Simulation summary

* Lu$_{2}$SSe$_{2}$ [Immm, no. 71], +2% uniaxial strain along [001], other dimensions held: mTASK computed band gap 2.4 eV
* RhNiP [P4/nmm, no. 129], dilute Cr impurity: r²SCAN (remark: it replaces Rh) solution energy at the solubility limit 0.68 eV, volume difference relative to the pure host 1.4 Å³ per solute atom, μ$_{solute}$ 2.8 μ_B
* IrTeBr [C2/m, no. 12]: r²SCAN+D3(BJ) enthalpy of formation -0.4 eV per atom
* wurtzite cobalt(II) oxide: derived from the RPA on the spins' coupling (on r²SCAN+U's orbitals) RPA energy of the ferromagnetic state relative to the most stable antiparallel order 54 meV per magnetic atom
* fergusonite GdNbO$_{4}$(110)/trigonal Nd$_{2}$O$_{2}$Se(01-11): r²SCAN+rVV10 work of separation per unit area 0.90 J/m^2, minimum distance across the interface d$_{min}$ 2.26 angstrom, interface dipole Δ -1.11 eV
* Ir$_{3}$VY$_{2}$ [R-3m, no. 166]: r²SCAN enthalpy of formation -0.9 eV per atom
* Al$_{4}$Cu$_{3}$Fe [P4/mmm, no. 123]: r²SCAN average formation energy E$_{f}$ for a vacancy set 0.06 eV
* RhSn2 [I4/mcm]: HISS average volume per atom 19 Å³/atom [measured: volume 19.25 Å³/atom (diffraction)]
* BiPb$_{2}$LiSe$_{4}$ [P2/m, no. 10]: HSE06 computed min. direct gap 0.38 eV, computed band gap with SOC 0.12 eV, computed min. direct gap (incl. SOC) 0.51 eV
* Sn$_{2}$Te$_{5}$ [C2/m, no. 12], valence-band holes: HSE06 + spin-orbit coupling (PF/τ)_max (300 K) 8.8 ×10¹⁰ W/(m K² s), (PF/τ)_max (600 K) 23 ×10¹⁰ W/(m K² s), (PF/τ)_max (900 K) 39 ×10¹⁰ W/(m K² s)
* C$_{7}$H$_{6}$AuCl$_{3}$N$_{2}$ [Cc, no. 9]: HSE06 computed min. direct gap 2.84 eV, computed band gap with SOC 2.66 eV, computed min. direct gap (incl. SOC) 2.88 eV
* TiS [P-6m2]: r²SCAN+D3(BJ)-ATM density of states within about 0.2 eV of the Fermi energy 0.160 states/eV per atom, Fermi velocity averaged over the Fermi surface 2.424 10⁵ m/s
* ZrTeSe$_{4}$ [P2/m, no. 10]: r²SCAN (remark: doubtful) conduction-band effective mass 0.21 mₑ
* ZrMgBa$_{2}$Se$_{5}$ [Cmc2$_{1}$, no. 36]: r²SCAN+rVV10 specific heat at constant volume at 298 K 0.274 J/g·K
* NpPd$_{3}$K$_{2}$S$_{6}$ [Fmmm, no. 69]: r²SCAN E$_{hull}$ 0.0 meV atom⁻¹, atomization energy per atom 4.14 eV per atom, mass density 4.75 g cm⁻³, formation enthalpy with spin-orbit coupling -1.132 eV per atom
* MgCo6Ge6 [P6/mmm]: r²SCAN (remark: has imaginary modes; without LO-TO splitting) maximum zone-center phonon frequency (no LO-TO splitting) 372 cm⁻¹
* tetragonal Li$_{2}$CN$_{2}$(101)/triclinic HfZrO$_{4}$(101) [baddeleyite (-101)] heterojunction: r²SCAN+rVV10 with HSE06 band edges band offset VBM(Li$_{2}$CN$_{2}$) − VBM(HfZrO$_{4}$) 1.21 eV, band offset CBM(Li$_{2}$CN$_{2}$) − CBM(HfZrO$_{4}$) 0.76 eV
* Pd$_{6}$SiBi$_{2}$ [Immm, no. 71]: r²SCAN interband imaginary permittivity ε″ at 0.5 eV 74, interband imaginary permittivity ε″ at 0.75 eV 45, interband imaginary permittivity ε″ at 1 eV 38, interband imaginary permittivity ε″ at 1.25 eV 33, interband imaginary permittivity ε″ at 1.5 eV 26, interband imaginary permittivity ε″ at 2 eV 16
* SnCs$_{2}$Br$_{5}$F [I4mm, no. 107]: r²SCAN+rVV10 average volume per atom 34 Å³/atom
* Ir$_{4}$Mg$_{2}$SrSi$_{4}$ [I-42m, no. 121], -1% uniaxial strain along [100]: PBEsol density of states within about 0.4 eV of the Fermi energy 0.384 states/eV per atom, strain-induced change in total energy 0.973 meV atom⁻¹, axial stress under uniaxial loading (tensile positive) -1.724 GPa
* ordered In$_{0.75}$Al$_{0.25}$P [P3m1, no. 156]: r²SCAN wavenumber of the lowest-lying optical phonon at the Brillouin zone centre (negative if imaginary) 47.58 cm⁻¹, lattice thermal conductivity at 300 K, averaged over x, y and z 36.99 W/m-K, κ$_{lat}$ ⊥ c at 300 K 41.15 W/m-K, lattice thermal conductivity κ$_{L}$ along c at 300 K 28.67 W/m-K, κ$_{l}$,avg (300 K, no isotope scattering) 37.15 W/m-K
* Ti$_{2}$GaBiS$_{6}$ [P2$_{1}$/m, no. 11]: r²SCAN magnitude of the Ti spin magnetic moment with spin-orbit coupling 0.73 μ_B, net μ$_{spin}$ (SOC) 1.98 μB per formula unit
* Sn2CGe [Fmm2]: PBEsol density of states within about 0.2 eV of the Fermi energy 0.305 states/eV per atom, Fermi velocity averaged over the Fermi surface 7.591 10⁵ m/s
* AlIn$_{2}$Ir$_{2}$NiZr$_{3}$ [Amm2, no. 38]: r²SCAN plasma frequency 2.64 eV, √⟨v_F²⟩ 3.46 ×10⁵ m/s, electrical resistivity times electron MFP 29.4 ×10⁻¹⁶ Ω m², plasma frequency along the direction where it is lowest 1.25 eV, maximum Drude plasma frequency 4.18 eV, resistivity scaling figure of merit ρλ for the best axis 13.3 ×10⁻¹⁶ Ω m²